At the r2SCAN+rVV10 level, As2 La6 S3 Se1 (space group C2/m, No. 12) shows a volume of 27 Å³ per atom.
At the r2SCAN+rVV10 level, Cl10 Pd3 Tl4 (space group I-42d, No. 122) shows a volume of 25 Å³ per atom. Experiment gives Cl10 Pd3 Tl4 (I-42d) a volume of 26.48 Å³/atom (diffraction).
According to r2SCAN, Al4 Ir1 Sr1 (space group Cmcm, No. 63) has a volume of 20 Å³ per atom.
According to SG4, Al1 Au1 Sc1 (space group P-62c, No. 190) (biaxial ε∥ = -0.8%, (10-10) plane) has a volume of 18 Å³ per atom.